Computed values

Experiment gives MgO4S (Pnma) a highest zone-centre phonon of 1256 cm⁻¹ (powder, Raman spectroscopy). Calculations on alpha-MgO$_{4}$S with r2SCAN (remark: without LO-TO splitting) yield a top zone-centre optical mode of 1276 1/cm.
Calculations on GaN$_{3}$Sc$_{2}$ (P3m1) (P3m1-type order, 17% pairs of dissimilar atoms) with HSE03 yield a theoretical energy gap of 3.32 eV.
Calculations on AlCuMoW (F$\bar{4}$3m) with EAM (force field) (remark: without LO-TO splitting) yield a top zone-centre optical mode of 273 1/cm.
In the lab, Cl6Cs2Th (P-3m1) shows a volume of 33.68 Å³/atom (diffraction). Calculations on Cl$_{6}$Cs$_{2}$Th (Fm$\bar{3}$m) with r²SCAN+rVV10 yield a volume of 33.3 Å³/atom.
Calculations on pyrite-type PdSb$_{2}$ with r²SCAN, for the best-conducting or the mean polarisation yield an energy ħω_pl of the lowest plasma resonance (highest-conductivity or mean polarisation) of 16.43 eV.
Calculations on a two-dimensional structure of ordered In$_{0.5}$Ga$_{0.5}$S$_{0.5}$Se$_{0.5}$ (R3m) (1L) with PBE+D3(BJ) yield a cleavage energy of 0.29 J/m2.
With r2SCAN, we obtain for AgAl$_{3}$Au$_{2}$Os$_{2}$ (P4mm) a formation energy per atom of -0.34 eV/atom.
Calculations on ZrAsTe (P4/nmm) with r²SCAN+rVV10 yield a magnetic moment per atom of 0.00 μB per atom.